Formula & Symmetry & Method & Result & measured \\
\hline
alpha-Ta$_{2}$C & - & r2SCAN meta-GGA & volume 13.8 Å³ per atom & volume = 13.77 Å³/atom (293 K, diffraction) \\
orthorhombic Mg6AlBi & Amm2 & r2SCAN meta-GGA & intraband plasma frequency 5.93 eV; √⟨v_F²⟩ 9.52 ×10⁵ m/s; electrical resistivity times electron MFP 13.9 ×10⁻¹⁶ Ω m²; minimum plasma frequency 5.59 eV; largest principal plasma frequency 6.17 eV; resistivity scaling figure of merit ρλ for the best axis 12.8 ×10⁻¹⁶ Ω m² & - \\